- CsAgSe4 (P212121, Z = 4): unit cell volume (lab-measured) 739 Å³
- Y6FeSb2 (P-62m, 9 atoms per cell, diffraction): unit cell volume (lab-measured) 242 Å³
- BaTiSi3O9 (benitoite, P-6c2, 28 atoms per cell): unit cell volume (lab-measured) 374 Å³
- Na2MoO4 (spinel, Fd-3m, Z = 8): unit cell volume (lab-measured) 759 Å³
- BN (wurtzite (B4), P63mc, Z = 2, X-ray powder diffraction): unit cell volume (lab-measured) 24 Å³
- TeO2 (P43212, 12 atoms per cell, X-ray diffraction): unit cell volume (lab-measured) 176 Å³
- LaGeBO5 (P31, 24 atoms per cell, diffraction): unit cell volume (lab-measured) 294 Å³
- Fe2TiO4 (spinel, Fd-3m, Z = 8, powder X-ray diffraction): unit cell volume (lab-measured) 622 Å³
- K2NaAg3C6N6 (P-31m, Z = 1, diffraction): unit cell volume (lab-measured) 369 Å³
- EuHCl (PbFCl type, P4/nmm, Z = 2): unit cell volume (lab-measured) 114 Å³
- ReB2 (hexagonal ReB2 type, P63/mmc, Z = 2, powder X-ray diffraction): unit cell volume (lab-measured) 55 Å³
- UGa3 (Cu3Au type, Pm-3m, 4 atoms per cell): unit cell volume (lab-measured) 77 Å³
- USnPt (F-43m, Z = 4, diffraction): unit cell volume (lab-measured) 290 Å³
- Ca(MnSb)2 (P-3m1, Z = 1, single crystal, 120 K, single-crystal XRD): unit cell volume (lab-measured) 132 Å³
- Gd4CdPt (F-43m, 96 atoms per cell, Guinier powder X-ray diffraction): unit cell volume (lab-measured) 2620 Å³
- RbNbSiO5 (P212121, 96 atoms per cell, diffraction): unit cell volume (lab-measured) 1520 Å³
- PdF2 (rutile, P42/mnm, Z = 2, X-ray diffraction): unit cell volume (lab-measured) 83 Å³
- CeC2 (C11, I4/mmm, Z = 2): unit cell volume (lab-measured) 98 Å³
- C6H5O2S (P-1, Z = 2, 296 K, diffraction): unit cell volume (lab-measured) 304 Å³
- YNi2Ga3 (P6/mmm, Z = 3, polycrystal, X-ray powder diffraction): unit cell volume (lab-measured) 276 Å³
- Co2MnSn (L2_1 (Heusler), Fm-3m, Z = 4): unit cell volume (lab-measured) 215 Å³
- MnC6O4N18H18Cl2 (P3, 49 atoms per cell, 296 K, diffraction): unit cell volume (lab-measured) 483 Å³
- Sm2Ti2O7 (Fd-3m, 88 atoms per cell): unit cell volume (lab-measured) 1060 Å³
- Ca3Bi8Pd4 (Pbam, Z = 2, diffraction): unit cell volume (lab-measured) 765 Å³